Calculated properties

| crystal | space group | system | measured | theory | remark | result |
|---|---|---|---|---|---|---|
| Ag₂NiO₂ | R3̄m, #166 | - | - | mBEEF | - | density of states within about 0.4 eV of the Fermi level 0.360 states/eV per atom; largest spin moment on one atom 0.841 μB |
| TaTi₃V₆W₂ | R3̄m, #166 | R-3m order with 50% unlike pairs | - | HSE06 | - | density of states within about 0.4 eV of the Fermi level 1.275 states/eV per atom |
| Ni3PdIn8 | Pm-3m | - | - | WC | doubtful | density of states within about 0.4 eV of the Fermi level 0.402 states/eV per atom |
| Ca₃FeN₃ | Cmcm, #63 | - | - | LDA | - | density of states within about 0.4 eV of the Fermi level 0.533 states/eV per atom; spin polarisation near the Fermi level -4.15 %; largest spin moment on one atom 1.352 μB |
| FeCo₂Al | Fm3̄m, #225 | - | CoFe0.5Al0.5 (Pm-3m): ordered moment 2.68 μB (film, 10 nm, for Fe, 300 K, XMCD sum rules) | SCAN | - | density of states within about 0.4 eV of the Fermi level 0.317 states/eV per atom; spin polarisation near the Fermi level 26.37 %; largest spin moment on one atom 2.872 μB |
| Ta₉ZnPd₂₆ | I4/mmm, #139 | - | - | PBEsol | - | density of states within about 0.4 eV of the Fermi level 0.402 states/eV per atom |
| Hf₄Nb₂Al₃C₃ | C2/c, #15 | In substitutional on Al (site 2 of 2), 1 in 6 | - | r²SCAN+SOC | - | density of states within about 0.4 eV of the Fermi level 0.330 states/eV per atom |
| Al₃HfRh₈ | P3m1, #156 | - | - | r2SCAN | - | density of states within about 0.4 eV of the Fermi level 0.794 states/eV per atom |
| AgNi₈In₃ | R3m, #160 | at 2.5 GPa | - | PBEsol | - | density of states within about 0.4 eV of the Fermi level 1.063 states/eV per atom |
| InAl₂N₂P | Cm, #8 | - | - | r2SCAN | - | density of states within about 0.4 eV of the Fermi level 0.058 states/eV per atom |
| W₂Al | I4/mcm, #140 | - | - | r2SCAN | - | density of states within about 0.4 eV of the Fermi level 0.587 states/eV per atom |
| Ti₅Pb₃ | P6₃/mcm, #193 | +1.2% uniaxial strain along [0001] | - | rSCAN | - | density of states within about 0.4 eV of the Fermi level 0.975 states/eV per atom |
| Fe2Ni9Ge | P4/mmm | - | - | HSE06 | - | density of states within about 0.4 eV of the Fermi level 0.225 states/eV per atom; spin polarisation near the Fermi level 18.57 %; largest spin moment on one atom 3.560 μB |
| AgCuZnGeTe₄ | I4̄, #82 | Cd substitutional on Ag, 12.5% Cd | - | PBEsol | - | density of states within about 0.4 eV of the Fermi level 0.204 states/eV per atom |
| Ca₃Ir₂Ge₄ | C2/m, #12 | Co substitutional on Ir, 1 in 8 | - | HSE06 | - | density of states within about 0.4 eV of the Fermi level 0.340 states/eV per atom |
| Ti₆IrGe₂ | P6̄2m, #189 | neutral vacant Ti site (14-fold site), 27-atom cell | - | HSEsol | - | density of states within about 0.4 eV of the Fermi level 0.694 states/eV per atom |
| CaBe3 | P63/mmc | - | - | PBEsol | - | density of states within about 0.4 eV of the Fermi level 0.438 states/eV per atom; shear modulus (Hill average) 35.67 GPa; Young's modulus (Hill average) 88.10 GPa; elastic constant C11 90.04 GPa; elastic constant C12 49.57 GPa; elastic constant C13 12.31 GPa |
| Pt5InBi | P4/mmm | - | - | r2SCAN | - | density of states within about 0.4 eV of the Fermi level 0.361 states/eV per atom |
| Ga₂Al₆N₅P₃ | Cm, #8 | - | - | LDA | - | density of states within about 0.4 eV of the Fermi level 0.091 states/eV per atom |
| TiRh₅Zn₂ | I4/mmm, #139 | - | - | SOGGA | - | density of states within about 0.4 eV of the Fermi level 0.679 states/eV per atom |
| SnPt₂MoS₈ | P2/m, #10 | on the lattice of SnPt2MoSe8 | - | vdW-DF3-opt2 | - | density of states within about 0.4 eV of the Fermi level 0.349 states/eV per atom |
| W₂MoSiC₄ | P3m1, #156 | - | - | HISS | - | density of states within about 0.4 eV of the Fermi level 0.378 states/eV per atom |
| Sc3S4 | Cmmm | P substituting for S (4-fold site), 12.5% P | - | r2SCAN | - | density of states within about 0.4 eV of the Fermi level 0.181 states/eV per atom |
| NiAl₆ | R3̄, #148 | neutral vacant Al site, 63-atom cell | - | HSE06 | - | density of states within about 0.4 eV of the Fermi level 0.316 states/eV per atom |